crystal  space group  system  theory  result  experiment
AlB3P4  P-43m, cubic  -  PBEsol  highest zone-centre vibration of the computed cell 698.0 cm⁻¹; energy of mixing from BP and AlP in the F-43m structure 258.6 meV/atom  -
IrNb  P4/mmm, tetragonal  -  optB88-vdW  density of states within about 0.2 eV of the Fermi level 0.827 states/eV per atom; mean Fermi velocity 6.169 10⁵ m/s; Drude plasma energy (mean over directions) 7.750 eV; Drude plasma energy (in the basal plane) 7.807 eV; Drude plasma energy (along c) 7.636 eV; resistivity times mean free path, ρλ (mean over directions) 5.830 10⁻¹⁶ Ω m²  -
cadmium telluride  -  pressure: 1.5 GPa  PBEsol  bulk modulus 48 GPa  CdTe (cubic ZnS type, F-43m) at ambient pressure: bulk modulus = 42 GPa (mean cation polyhedral modulus, equals crystal's by symmetry)
Pb6ThY  Fm-3m, cubic  -  r2SCAN  density 11.14 g/cm³; energy above competing phases 7 meV/atom; cohesive energy 3.72 eV/atom; states at Fermi level 0.59 per eV per atom  -
Lu2BiS3Cl3  Pmmn  -  r²SCAN+D4  density 5.29 g/cm³; energy above competing phases 51 meV/atom  -
cubic BAs  F-43m  -  PBE  theoretical smallest direct gap 3.274 eV  smallest direct gap = 4.12 eV (zinc blende, 300 K, spectroscopic ellipsometry)
PbSnSr6O2  Fm-3m, cubic  -  PBEsol+D3(BJ)  volume 25.6 Å³/atom  -
IrOsB2  Pmm2, orthorhombic  -  r2SCAN  density 15.97 g/cm³; cohesive energy 7.12 eV/atom; states at Fermi level 0.21 per eV per atom  -
rhenium nitride tetrachloride  I4, tetragonal  -  HSE06  theoretical gap between filled and empty levels 1.759 eV  -
BaOs2As2  I4/mmm  -  PBE  density 10.12 g/cm³; energy above competing phases 153 meV/atom; cohesive energy 5.29 eV/atom; states at Fermi level 0.44 per eV per atom  -
AuCu3-type In3Y  Pm-3m, cubic  lattice parameters set to YSn3 values  PBEsol  electron-phonon coupling constant λ 0.539; electrons' mean free path at 300 K 8.387 nm  -
Fr2ThI4Br2  C2/m  no spin  r²SCAN+rVV10  formation energy -1.77 eV/atom  -